DFT results

When the (11-20) facet of CsICl6 [No. 166] (15.0-Å-thick slab) is calculated with HSEsol, the computed smallest direct gap is 3.089 eV.

When Mg3ZnO4 [No. 65] (pressurized to 4 GPa) is calculated with DD-r2SCANH, the computed smallest direct gap is 7.106 eV.

When MgBe2SeS2 [No. 9] (under uniaxial strain of -2.4% in the [001] direction) is calculated with HSE06 hybrid DFT, the computed smallest direct gap is 3.893 eV, the energy relative to the unstrained cell is 3.365 meV/atom and the uniaxial stress, positive in tension is -2.506 GPa.

We ran HSE06+D3 on a two-dimensional (2D) nanosheet of Sn3Ge2S2Se8 [No. 8] (N = 2 layers) and found that its computed smallest direct gap is 1.063 eV.

When aluminum niobate [No. 216] (pressurized to 8 GPa) is calculated with HSE06 hybrid DFT, the computed smallest direct gap is 6.664 eV.

We ran HSE06+D3(BJ) on C5H10CdN4O4S2 [No. 19] and found that its computed smallest direct gap is 5.281 eV.

When Zn2SO4 [No. 13] is calculated with HSEsol, the computed smallest direct gap is 4.343 eV.

We ran GW (G0W0@PBE) on C10H10Cl2HgN6O2 [No. 2] and found that its computed smallest direct gap is 4.990 eV.

When Sc4Sb2Se9 [No. 8] is calculated with HSE06+D3(BJ), the computed smallest direct gap is 1.376 eV.

When SrPdTe [No. 216] is calculated with GW (G0W0@r2SCAN), the computed smallest direct gap is 0.673 eV.

Measurements on unstrained GaPO4 (P3121) find a band gap of 7.1 eV. We ran evGW0@r2SCAN on CrVO4-type gallium phosphate (at the lattice parameters of AlPO4) and found that its computed smallest direct gap is 7.315 eV.

When Sn3MgSe2Te2 [No. 160] (at the lattice parameters of Pb3MgSe2Te2) is calculated with HSE06 hybrid DFT, the computed smallest direct gap is 0.452 eV.